Computed values

compound, symmetry, case, method, remark, result, experimental value
TiOF2, "C2/c, No. 15", in the VOF2 lattice, HSE06+BSE, -, E_b (lowest direct exciton) 0.849 eV; optical gap (lowest bright exciton) 3.098 eV; refractive index at 589 nm including excitonic effects 2.441, -
COTe, "R3m, No. 160", [11-20] axis strained uniaxially by +1%, HSE06+BSE, -, E_b (lowest direct exciton) 2.825 eV; optical gap (lowest bright exciton) 3.313 eV, -
Li3AsO4, P-43n, -1.5% biaxial strain in the (001) plane, HSE06+BSE, -, E_b (lowest direct exciton) 1.024 eV; 589 nm reflectivity 7.943 %; refractive index at a wavelength of 589 nm 1.785, -
CsCdBiBr6, P312, -, HSE06+BSE, -, E_b (lowest direct exciton) 1.093 eV; optical gap (lowest bright exciton) 3.401 eV; refractive index at 589 nm including excitonic effects 2.175, -
SrZn2F6, "P-31m, No. 162", "+2% strain along [1-100], no Poisson relaxation", HSE06+BSE, -, E_b (lowest direct exciton) 1.762 eV; optical gap (lowest bright exciton) 5.873 eV; refractive index at 589 nm including excitonic effects 1.521, -
CoAsO4, "C2/m, No. 12", "atomically thin sheet, 1L", HSE06+BSE, -, E_b (lowest direct exciton) 2.322 eV; optical gap (lowest bright exciton) 3.192 eV, -
Ba2Nb2O7, "C2/m, No. 12", [010] axis strained uniaxially by -1.5%, G0W0+BSE, -, E_b (lowest direct exciton) 1.677 eV; optical gap (lowest bright exciton) 4.312 eV; refractive index at 589 nm including excitonic effects 1.903, -
r-BN, "R3m, No. 160", (0001) plane strained biaxially by -1.5%, HSE06+BSE, -, E_b (lowest direct exciton) 0.844 eV; optical gap (lowest bright exciton) 5.308 eV; refractive index at 589 nm including excitonic effects 2.187, "unstrained BN (hBN, P63/mmc): exciton binding energy = 149 meV, or 0.149 eV (single crystal, optical absorption and cathodoluminescence); unstrained BN (phase not stated): refractive index = 2.117 (at 589 nm, 4-coordinate polymorph)"
KMnCl3, "Pm-3m, No. 221", -, HSE06+BSE, -, E_b (lowest direct exciton) 1.190 eV; optical gap (lowest bright exciton) 4.357 eV; refractive index at 589 nm including excitonic effects 1.805, -
CO2, "R-3m, No. 166", -, G0W0+BSE, -, E_b (lowest direct exciton) 5.166 eV; optical gap (lowest bright exciton) 10.29 eV; refractive index at 589 nm including excitonic effects 1.428, "CO2 (solid, Pa-3): refractive index = 1.41 (at 589 nm)"
Sr2BiSbO6, R-3, -, HSE06+BSE, -, E_b (lowest direct exciton) 0.462 eV; optical gap (lowest bright exciton) 3.575 eV; refractive index at 589 nm including excitonic effects 2.304, -
Cs2AgBiCl6 double perovskite, -, -, G0W0+BSE, -, E_b (lowest direct exciton) 0.828 eV; refractive index at 589 nm including excitonic effects 1.996, -
PPbF7, "P-1, No. 2", -, HSE06+BSE, -, E_b (lowest direct exciton) 1.433 eV; optical gap (lowest bright exciton) 5.853 eV; refractive index at 589 nm including excitonic effects 1.673, -
ZnMoO4, "P2/c, No. 13", [001] axis strained uniaxially by -1.5%, HSE06+BSE, -, E_b (lowest direct exciton) 0.514 eV; optical gap (lowest bright exciton) 3.312 eV; refractive index at 589 nm including excitonic effects 2.406, -
pyrochlore Sc2Si2O7, "Fd-3m, No. 227", -, HSE06+BSE, -, E_b (lowest direct exciton) 0.940 eV; optical gap (lowest bright exciton) 4.924 eV; refractive index at 589 nm including excitonic effects 2.004, "Sc2Si2O7 (C2/m): refractive index = 1.754 (at 589 nm, least principal value)"
MgB2SiO6, "R-3, No. 148", -, HSE06+BSE, -, E_b (lowest direct exciton) 1.150 eV; optical gap (lowest bright exciton) 7.199 eV; refractive index at 589 nm including excitonic effects 1.792, -
CaH2Se2, "P-3m1, No. 164", in the CaH2S2 lattice, HSE06+BSE, -, E_b (lowest direct exciton) 0.533 eV; refractive index at 589 nm including excitonic effects 2.307, -
C2H3P, "Cmc21, No. 36", -, HSE06+BSE, -, E_b (lowest direct exciton) 2.781 eV; optical gap (lowest bright exciton) 3.887 eV, -
FrRb2TaO4, "I-42m, No. 121", (001) plane strained biaxially by -1%, HSE06+BSE, -, E_b (lowest direct exciton) 0.738 eV; refractive index at 589 nm including excitonic effects 1.786, -
AlBN2, Pmn21, "+3% biaxial strain in the (100) plane, other dimensions held", HSE06+BSE, -, E_b (lowest direct exciton) 0.371 eV; refractive index at 589 nm including excitonic effects 2.252, -
GeCl3, "R-3, No. 148", at 4 GPa, G0W0+BSE, -, E_b (lowest direct exciton) 1.172 eV; optical gap (lowest bright exciton) 5.677 eV; strong-absorption edge at α = 10 × 10⁴ cm⁻¹ 5.510 eV; 589 nm reflectivity 9.175 %; refractive index at a wavelength of 589 nm 1.869, -
CO, "Pnma, No. 62", at 2 GPa, HSE06+BSE, -, E_b (lowest direct exciton) 3.131 eV; optical gap (lowest bright exciton) 3.756 eV; refractive index at 589 nm including excitonic effects 1.625, "CO (P213): refractive index = 1.3 (film, at 632.8 nm, 20 K, laser interferometry)"
Cs2GeF2Cl4, "I4/mmm, No. 139", (001) plane strained biaxially by +3%, HSE06+BSE, -, E_b (lowest direct exciton) 1.938 eV; optical gap (lowest bright exciton) 3.482 eV; refractive index at 589 nm including excitonic effects 1.719, -
CdI2-type SiS2, -, [11-20] axis strained uniaxially by +1%, HSE06+BSE, -, E_b (lowest direct exciton) 0.337 eV, -
SrZrF6, Cmme, on the lattice of BaZrF6, HSE06+BSE, -, E_b (lowest direct exciton) 2.477 eV; optical gap (lowest bright exciton) 6.442 eV; refractive index at 589 nm including excitonic effects 1.603, -
cubic SrCl2, -, (111) plane strained biaxially by +1.2%, G0W0+BSE, -, E_b (lowest direct exciton) 0.786 eV; refractive index at 589 nm including excitonic effects 1.784, unstrained SrCl2 (Fm-3m): refractive index = 1.6
LaCuF6, "R-3m, No. 166", -, HSE06+BSE, doubtful, E_b (lowest direct exciton) 2.843 eV; optical gap (lowest bright exciton) 2.483 eV, -
KBiF4, "P4/mmm, No. 123", -, HSE06+BSE, -, E_b (lowest direct exciton) 1.069 eV; optical gap (lowest bright exciton) 5.106 eV; refractive index at 589 nm including excitonic effects 1.813, -
BaGeF4, Amm2, -, HSE06+BSE, -, E_b (lowest direct exciton) 1.679 eV; optical gap (lowest bright exciton) 4.287 eV; refractive index at 589 nm including excitonic effects 1.742, -
Ca2Nb2O7, "C2/m, No. 12", -, HSE06+BSE, -, E_b (lowest direct exciton) 1.592 eV; optical gap (lowest bright exciton) 4.338 eV; refractive index at 589 nm including excitonic effects 1.974, "Ca2Nb2O7 (phase not stated): refractive index = 2.16 (single crystal, middle principal value)"
Na2SrBe2F8, "R-3m, No. 166", +3.6% shear deformation between [11-20] and [1-100], HSE06+BSE, -, E_b (lowest direct exciton) 1.835 eV; optical gap (lowest bright exciton) 7.671 eV; refractive index at 589 nm including excitonic effects 1.451, -
Na2TiF6, P-31m, -, G0W0+BSE, -, E_b (lowest direct exciton) 3.865 eV; optical gap (lowest bright exciton) 7.245 eV; refractive index at 589 nm including excitonic effects 1.464, "Na2TiF6 (hexagonal, P321): refractive index = 1.419 (at 589 nm, in the basal plane)"